Calculated properties

At the HSE06 hybrid DFT level, ordered Ta0.5Nb0.5Co3 (#225) shows a ν (Hill average) of 0.247, a speed of sound (longitudinal, polycrystalline) of 6.630 km/s, a speed of sound (shear waves, polycrystal) of 3.840 km/s and a Debye temperature derived from elastic moduli of 562.1 K.

According to r2SCAN+rVV10, Th4GeAsSe2 (#10) has a Se 4p projected DOS at the Fermi level (states/eV per Se atom) of 0.062.

According to r2SCAN+rVV10 with HSE06 band edges, cubic CaS (100) contacted by hexagonal TaSi2 (0001) (remark: this method failed a lab check: a barrier's change between two metals on one substrate) has an n-type barrier height of 0.989 eV and a p-type barrier height of 2.41 eV.

According to r2SCAN meta-GGA, ZnBaOS (#156) has a volume per atom of 21.4 Å3/atom. When ZnBaOS (Cmcm) is measured, the volume is 19.47 Å³/atom (240 K, diffraction).

According to r2SCAN+rVV10, cubic TbZn (100) on a cubic Nb3Sn (100) substrate has a work of separation per unit area of 3.10 J m⁻², a shortest interatomic distance across the interface of 2.57 Å and a work function difference (film minus the substrate) of 0.64 eV.

According to PBE0, GaCr2C (#194) has a formation enthalpy of 0.03 eV/atom.

According to r2SCAN meta-GGA, W2RhPt (Pmm2) has a g(EF) of 0.47 per eV per atom.

According to r2SCAN meta-GGA, V3BiBa2O11 (#14) has a bulk modulus K of 63 GPa.

According to r2SCAN meta-GGA, Au2Pd3Ta (#65) (remark: metallic, and in good metals electrons carry most of the heat) has a B/G of 2.76, a longitudinal sound velocity vL of 4.29 km/s, a shear sound velocity of 2.12 km/s, an average acoustic velocity of 2.38 km/s, a Debye temperature (ΘD) of 281 K and a minimum lattice thermal conductivity κ_min of 0.75 W/(m K).

At the r2SCAN with spin–orbit coupling level, Nb2NiRuSn2 (I-42d) (remark: The undoped crystal's own electrons and holes change the coefficient by 10 μV/K or more up to 10¹⁹ per cm³ at 600 K and up to 10²⁰ at 900 K, and the second set's often at heavier doping and lower temperature too. Those values, of which some even have their sign reversed, hang on the gap, and on giving electrons and holes the same relaxation time. HSE06 gives these bands a gap of 0.58 eV) shows a conductivity-to-relaxation-time ratio (undoped, a direction, 300 K) of 0.0018 ×10¹⁸ per Ω m s, a conductivity-to-relaxation-time ratio (undoped, a direction, 600 K) of 0.16 ×10¹⁸ per Ω m s, a conductivity-to-relaxation-time ratio (undoped, a direction, 900 K) of 1.0 ×10¹⁸ per Ω m s, a c-axis electrical conductivity per relaxation time σ/τ of the undoped material at 300 K of 0.00095 ×10¹⁸ per Ω m s, a c-axis electrical conductivity per relaxation time σ/τ of the undoped material at 600 K of 0.085 ×10¹⁸ per Ω m s and a c-axis electrical conductivity per relaxation time σ/τ of the undoped material at 900 K of 0.53 ×10¹⁸ per Ω m s.

At the r2SCAN meta-GGA level, HfCoH2 (Cmcm) (elements: metals) shows a lowest formation energy of an AB + BA antisite defect pair of 3.72 eV.

According to r2SCAN meta-GGA, In2BeS4 (#62) has a net magnetization of 0.00 μ_B/atom.